| compound | symmetry | case | theory | remark | result | experiment |
|---|---|---|---|---|---|---|
| Sn5GeSb4 | I4/mmm | - | r2SCAN+rVV10 | - | colour parameter L* 94; a* coordinate in CIELAB color space 0.00; colour coordinate b* 0.00; chroma C* 0.00 | - |
| NbLaBa₂O₆ | C2/m | - | r2SCAN | - | 5p-projected electron count per Ba site in the occupied bands 5.9; Ba 5p-band center vs. VBM (occupied states) -10.71 eV; 5d-projected electron count per La site in the occupied bands 1.3; La 5d-band center vs. VBM (occupied states) -2.15 eV; 4f-projected electron count per La site in the occupied bands 0.3; La 4f-band center vs. VBM (occupied states) -1.10 eV | - |
| CrBiSbO₆ | P4₂nm | at 300 K | r2SCAN+U | - | phonon frequency below which 50% of the heat is carried 58 1/cm; phonon frequency below which 90% of the heat is carried 170 1/cm | - |
| SrClI | Pnma | - | SCAN0 | - | computed smallest direct gap 5.803 eV | - |
| AuS | C2/m | - | TPSS | doubtful: it includes the strain energy of another functional's geometry | relative energy E_rel (reference: P21/c structure) -33.43 meV/atom | - |
| AlSi₁₂C₁₂NH | P3̄m1 | - | r2SCAN+rVV10 | - | theoretical density 3.13 g/cm^3; E_compound − E_competing phases 26 meV/atom; cohesive energy per atom 6.36 eV atom⁻¹ | - |
| ZnCuBi₂Ba₂F₁₄ | C2/c | - | r2SCAN | - | convex hull distance ΔE_hull 52 meV/atom; cohesive energy per atom 4.26 eV atom⁻¹; theoretical density 5.92 g/cm^3; heat of formation with spin-orbit effects included -2.883 eV atom⁻¹ | - |
| DyMoO4Cl | C2/m | Mg on Dy's site, in the growth that favours it most | r2SCAN with HSE06 band edges | - | ΔEf(q = +1) with the Fermi energy at the VBM 1.85 eV; ΔEf(q = 0) with the Fermi energy at the VBM 2.20 eV; ΔEf(q = -1) with the Fermi energy at the VBM 3.33 eV | - |
| AuPt₄Y₂Si₃ | P4̄m2 | - | r2SCAN | - | average QTAIM atomic volume of Y 14.7 Å^3; average QTAIM atomic volume of Pt 23.2 Å^3; average QTAIM atomic volume of Au 20.2 Å^3; average QTAIM atomic volume of Si 12.1 Å^3 | - |
| NpMnLi₂O₆ | R3 | - | r2SCAN | - | convex hull distance ΔE_hull 61 meV/atom; cohesive energy per atom 5.27 eV atom⁻¹; theoretical density 6.45 g/cm^3; heat of formation with spin-orbit effects included -2.523 eV atom⁻¹ | - |
| BiNaK₂O₄ | I4̄ | - | r2SCAN | - | cell volume per atom 19 A^3/atom | - |
| SnCdSSe | R3̄m | on the lattice of PbSnSSe | r2SCAN | - | lowest ω_opt(Γ) (< 0 if imaginary) -89.37 1/cm | - |
| NaTl-type LiGa(111) on a pyroxene-type BiGaO₃(001) substrate | - | - | r2SCAN+rVV10 | this method failed a lab check: work of separation | work of separation 1.39 J/m2 | - |
| SnZnCdO₄ | Imma | - | PBEsol | - | lowest ω_opt(Γ) (< 0 if imaginary) 51.67 1/cm; orientation-averaged phonon thermal conductivity at 300 K 7.662 W/(m·K); average lattice thermal conductivity of the isotopically pure crystal at 300 K 7.799 W/(m·K) | - |
| Hf₂NiS₄ | Fd3̄m | - | r2SCAN | - | imaginary part of the interband dielectric function at 3 eV 7.1; imaginary part of the interband dielectric function at 5 eV 6.4 | - |
| Ca2ScGaS5 | Cmc21 | - | r2SCAN | - | C11 136 GPa; C12 29.7 GPa; C13 26.4 GPa; C22 85.1 GPa; C23 46.6 GPa; C33 73.0 GPa | - |
| NaZnVF6 | P-31c | - | r2SCAN + spin-orbit coupling | - | orbital moment of V for c-axis magnetisation -0.025 μB; orbital moment μL of V with magnetisation parallel to [1 1̄ 0] -0.040 μB | - |
| HgSrSi | P6₃/mmc | +2.4% uniaxial strain along [0001], other dimensions held | r2SCAN | - | lowest ω_opt(Γ) (< 0 if imaginary) 49.03 1/cm | - |
| GaMn₂S₄ | Fd3̄m | - | r2SCAN | - | nearest-neighbour bond length d(Ga–S) 2.31 Å; nearest-neighbour bond length d(Mn–S) 2.50 Å | - |
| CrTlC₂O₆ | R3̄ | neutral C-site vacancy (V_C), 30-atom cell | r2SCAN+rVV10 | - | net spin magnetic moment per cell 5 μB; largest atomic spin magnetic moment 1.504 μB | - |
| CaAsP | Pm | at 600 K | r2SCAN | - | median heat-carrier MFP 11 nm; κ-weighted median phonon speed 2.6 km/s; median relaxation time of heat-carrying phonons 3.7 ps | - |
| Al₃RhV₁₂ | Pmmm | - | r2SCAN | - | cell volume per atom 14 A^3/atom | - |
| tetragonal ZnF₂(100) on a tetragonal NiF₂(100) substrate | - | - | r2SCAN+rVV10 | - | work of separation 1.81 J/m2; minimum interfacial distance 1.98 Å; interfacial dipole -0.207 eV | - |
| SbOSe | C2 | at 300 K | r2SCAN+rVV10 | - | cubic anharmonic force as a percentage of the harmonic force at classical thermal displacements 18; 4ph percentage of the scattering rate of heat-carrying modes 10; percentage contribution of tunneling to thermal conductivity 4 | - |
| geikielite (TiMgO₃) | R3̄ | (101̄7) face | r2SCAN | - | E_surf 1.2 J/m2 | - |
| ScTbRb₂Te₄ | P2/m | Te-site vacancy (V_Te), site 2n at 0.28 0.5 0.31 | r2SCAN+rVV10 with HSE06 band edges | further charges may be stable | no-phonon line energy for hole trapping by the defect in charge state +1 1.01 eV; mean phonon energy ħω for hole capture at q = +1 18 meV | - |
| ZnCaSi₂O₆ clinopyroxene | - | Si-on-Zn antisite (Si_Zn), in the growth that favours it most | r2SCAN with HSE06 band edges | further charges may be stable | ΔEf(q = +2) with the Fermi energy at the VBM -4.81 eV; ΔEf(q = +1) with the Fermi energy at the VBM 0.51 eV; ΔEf(q = 0) with the Fermi energy at the VBM 5.27 eV | - |
| MoV₂Te₆ | C2/m | - | r2SCAN+rVV10 | - | nearest-neighbour bond length d(V–Te) 2.60 Å; nearest-neighbour bond length d(Mo–Te) 2.76 Å | - |
| wurtzite ZnTe | - | -2.4% biaxial strain in the (10-10) plane | HSE06 | - | computed smallest direct gap 2.220 eV | ZnTe (P63mc): band gap = 2.3 eV (nanostructure, micro-photoluminescence of single nanowires at room temperature) |
| Al₃Ag₄MgY₂ | P4̄m2 | - | r2SCAN | - | D(EF) 0.61 per eV per atom | - |
| Cu₂AgSbTe₄ | I4̄2m | -0.75% biaxial strain in the (110) plane | PBEsol | - | lowest ω_opt(Γ) (< 0 if imaginary) 37.04 1/cm | - |
| AgMn(SeO4)2 | C2/m | - | r2SCAN | - | main component Vzz of the EFG tensor at Se -5.92 ×10²¹ V/m²; asymmetry parameter η of the Se EFG tensor 0.99 | - |